DFT results

Compound	Space group	System	Method	Remark	Result	experimental value
ScGaN2	Pmc21	-	r2SCAN+rVV10	without LO-TO splitting	highest-frequency Γ mode without LO–TO splitting 678 cm⁻¹	-
K2PdBr4	P4/mmm	on the lattice of K2PdCl4	TPSS	-	computed minimum vertical band gap 1.167 eV	unstrained K2PdBr4 (P4/mmm): optical gap 1.82 eV (single crystal, 8 K, optical absorption)
platinum dibismuthide	Fm-3m	-	phonons alone in r2SCAN, at 300 K	-	r2SCAN electron mean free path at 300 K 13.3 nm	-
lithium antimonide	Fm-3m	uniaxial strain ε = +1.6% along [110]	DFT-PBE	-	conduction-band effective mass 0.37 m_0	-
Sr3SnS4	R3m	-	DFT-HSE06	-	computed band-gap energy 1.61 eV	-
Pt2AuCd3	P4/mmm	-	DFT-r2SCAN	-	shear modulus 37 GPa; modulus of elasticity 101 GPa	-
AlGaN with 81% Al content doped with 10^19.1 cm⁻³ of silicon and grown at 1050 °C under Δμ(N) = −0.3 eV	-	-	HSE (32% exact exchange) defect energies with charge neutrality	the most electrons that any dose of the donor gives	base-10 logarithm of the doping limit per cm³ 16.03	-
Hf2MnOs	Fm-3m	double counting: fixed, kelvin: 600	PBEsol+DMFT at 600 K with a fixed double counting	-	proportion of states on the magnetic ions at the poorer edge of the DMFT band gap, defined as 0 if the gap is absent or set by a broad band 0.0 %	-
TiMoN	P3m1	-	DFT (LDA)	-	computed band-gap energy 0.00 eV	-
trisodium phosphate	Pnma	-	DFT-r2SCAN	without LO-TO splitting	highest-frequency Γ mode without LO–TO splitting 1094 cm⁻¹	-
HfTiGe	R3m	-	DFT-PBEsol	-	DOS within ~0.2 eV of EF 0.501 states/eV per atom; average band velocity magnitude at EF 2.332 10⁵ m/s	-
CaMgPH	P4/nmm	-	DFT-PBE	-	average volume per atom 17.6 Å^3/atom	-
ScNbSb	Cmcm	-	r2SCAN+rVV10	-	formation energy from the elements -0.70 eV per atom	-
wurtzite zinc telluride	P63mc	-	optB88-vdW	-	average volume per atom 30.2 Å^3/atom	volume 27.59 Å³/atom (diffraction)
FePS	P21/c	-	DFT-HSE06	-	computed minimum direct energy gap 1.17 eV	-
CsNO2	Imm2	no spin	r2SCAN+rVV10	-	average volume per atom 24.5 Å^3/atom	-